At the r2SCAN+rVV10 level, alpha-PbO2-type MgH2 shows a B_0 of 52 GPa. Experimentally, it has a bulk modulus of 44 GPa (295 K). According to r²SCAN, MgCu2As2 (space group I4/mmm) has a Re(ε) at 633 nm of -7.9 and an imaginary part of the dielectric function at 633 nm of 11. According to r²SCAN, Li2B6O9F2 (space group Cc, monoclinic) has a frequency of the strongest IR mode of 1386 cm-1, a maximum IR mode intensity of 1377 km/mol, a summed IR intensity ΣI_IR of 15120 km/mol and a highest polar LO phonon frequency of 1576 cm-1. At the r2SCAN+rVV10 level, amorphous 75.8SiO2·18.6K2O·5.6Na2O (remark: a learned potential made the glass) shows a constant-volume specific heat (harmonic approximation, 100 K) of 0.344 J/(g K), a constant-volume specific heat (harmonic approximation, 150 K) of 0.482 J/(g K), a constant-volume specific heat (harmonic approximation, 200 K) of 0.590 J/(g K), a constant-volume specific heat (harmonic approximation, 250 K) of 0.677 J/(g K), a constant-volume specific heat (harmonic approximation, 300 K) of 0.749 J/(g K) and a constant-volume specific heat (harmonic approximation, 400 K) of 0.856 J/(g K). According to r²SCAN, ScY3S6 (space group R-3, rhombohedral) has a B_0 of 72 GPa. According to r2SCAN+D3, In4Te3 (space group Pnnm, orthorhombic) has a formation enthalpy of -0.38 eV/atom. Experimentally, it has a formation enthalpy of -235.5 kJ/mol, or -0.3487 eV/atom (powder, 298.15 K, bomb calorimetry of the reaction with Te to InTe). At the vdW-DF-cx level, Co3Ir2 (space group I4/mmm, tetragonal) shows a magnetic moment per atom of 0.91 μB/atom. At the GGA-PBEsol level, Ga5P2As3 (space group C2) (on the lattice of In5P2As3) (remark: without LO-TO splitting) shows a highest-frequency Γ mode without LO–TO splitting of 263 cm-1. At the r2SCAN+rVV10 level, Al2SbAs (space group I-42d, tetragonal) shows a sum of the 0 K compliance matrix elements S11 and S12 of 9.91 1/TPa, a s13(0 K) of -4.84 1/TPa and a s33(0 K) of 14.8 1/TPa. At the r²SCAN level, Th3AsN3(11-23) (space group R-3, rhombohedral) shows a valence band maximum below the vacuum level of 4.08 eV. At the r²SCAN level, La5Cu2Sn (space group I4/mcm) shows a principal component of the electric field gradient at the copper site of -3.39 ×10²¹ V/m², an asymmetry parameter of the electric field gradient at Cu of 0.51, a Cu quadrupolar coupling constant C_Q (absolute value) of 18.0 MHz, a highest Cu NQR frequency of 9.40 MHz, a principal component of the electric field gradient at the tin site of -7.19 ×10²¹ V/m² and an asymmetry parameter of the electric field gradient at Sn of 0.00. According to r²SCAN, Sc4Cu3Ag (space group Pmmm) has an average Bader volume per Sc atom of 11.7 Å3, an average Bader volume per Cu atom of 22.9 Å3 and an average Bader volume per Ag atom of 26.0 Å3. At the r²SCAN level, Am2(CN2)3 (space group C2/m) shows a 6d-projected electron count per Am site in the occupied bands of 1.3, an occupied Am 6d band centre relative to E_F of -5.07 eV, a 5f-projected electron count per Am site in the occupied bands of 6.2, an occupied Am 5f band centre relative to E_F of -1.00 eV, a 2p-projected electron count per C site in the occupied bands of 1.9 and an occupied C 2p band centre relative to E_F of -5.81 eV. According to r²SCAN, Al3RhHf2 (space group R-3m, rhombohedral) has a Hf 5d partial density of states at the Fermi level per eV per Hf atom of 1.14, a Rh 4d partial density of states at the Fermi level per eV per Rh atom of 0.51 and an Al 3p partial density of states at the Fermi level per eV per Al atom of 0.20. According to HSE, an Y_i center in Sc5YN6 (space group C2/m, monoclinic) (remark: further charges may be stable) has a (3+/2+) defect level above the top of the valence band of 0.95 eV, a (3+/2+) defect level below the bottom of the conduction band of 0.00 eV, a (2+/1+) defect level above the top of the valence band of 0.95 eV, a (2+/1+) defect level below the bottom of the conduction band of 0.00 eV, a (1+/0) defect level above the top of the valence band of 0.95 eV and a (1+/0) defect level below the bottom of the conduction band of 0.00 eV. According to SevenNet-l3i5 (machine-learned potential), Co3Fe2Sb4 (space group Cm, monoclinic) (remark: doubtful: the cell and its end members may not have kept one structure) has an energy of mixing ΔE_mix (reference states: Fe5Sb4 and Co5Sb4, both in space group I4/m) of -19.07 meV/atom. At the r²SCAN level, Ni21Hf2B6 (space group Fm-3m, cubic) shows a principal component of the electric field gradient at the hafnium site of 0.00 ×10²¹ V/m², a principal component of the electric field gradient at the boron site of 0.24 ×10²¹ V/m², an asymmetry parameter of the electric field gradient at B of 0.00, a B quadrupolar coupling constant C_Q (absolute value) of 0.239 MHz and a highest B NQR frequency of 0.120 MHz. At the r2SCAN + SOC level, hole transport in NbSrO2N (space group Ima2, orthorhombic) (remark: The undoped crystal's own electrons and holes change the coefficient by 10 μV/K or more up to 10¹⁹ per cm³ at 900 K, and the second set's often at heavier doping and lower temperature too. Those values hang on the gap, and on giving electrons and holes the same relaxation time. r2SCAN usually makes a gap too narrow. HSE06 gives these bands a gap of 1.37 eV) shows a (S²σ/τ)_max at T = 300 K of 19 ×10¹⁰ W/(m K² s), a (S²σ/τ)_max at T = 600 K of 36 ×10¹⁰ W/(m K² s) and a (S²σ/τ)_max at T = 900 K of 51 ×10¹⁰ W/(m K² s). At the r2SCAN + SOC level, hole transport in AuTe2Cl (space group Cmcm, orthorhombic) (remark: The undoped crystal's own electrons and holes change the coefficient by 10 μV/K or more up to 10²⁰ per cm³ at 300 K, up to 10²⁰ at 600 K and up to 10²⁰ at 900 K, and the second set's often at heavier doping and lower temperature too. Those values, of which some even have their sign reversed, hang on the overlap, and on giving electrons and holes the same relaxation time. r2SCAN can close a real gap. HSE06 gives these bands no gap) shows a (S²σ/τ)_max at T = 600 K of 7.3 ×10¹⁰ W/(m K² s) and a (S²σ/τ)_max at T = 900 K of 14 ×10¹⁰ W/(m K² s). At the r²SCAN level, SnAuLaSr (space group F-43m, cubic) shows a 400–700 nm absorption cross section per volume of a sphere in water in the small-particle limit of 21 μm²/μm³ and a 700–1350 nm absorption cross section per volume of a sphere in water in the small-particle limit of 5.9 μm²/μm³. At the r2SCAN+rVV10 level, TaLaS4 (space group I41/amd, tetragonal) shows a hull distance of 68 meV/atom, a cohesive energy E_c of 5.77 eV/atom, a mass density of 4.42 g/cc and an energy of formation including the spin-orbit interaction of -1.627 eV/atom. According to r²SCAN, Sc2OSe2 (space group Ibam, orthorhombic) has a formation enthalpy of -2.48 eV/atom. At the r2SCAN+rVV10 level, HgTlCsTe2 (space group P2/c, monoclinic) shows a hull distance of 40 meV/atom, a cohesive energy E_c of 2.36 eV/atom, a mass density of 6.78 g/cc and an energy of formation including the spin-orbit interaction of -0.573 eV/atom. At the r²SCAN level, GaZn2RhCa (space group Imm2, orthorhombic) shows a ħω_p (intraband, unscreened) of 4.90 eV, a lowest unscreened intraband plasma energy over electric-field directions of 4.49 eV, a lowest plasmon frequency of 13.63 eV, a localised surface plasmon Q factor (−ε_1/ε_2) for 633 nm light of 0.68, an opaque-surface solar absorptance α_sol of 34 % and a light transmittance τ_v of a 10 nm layer of 37 %.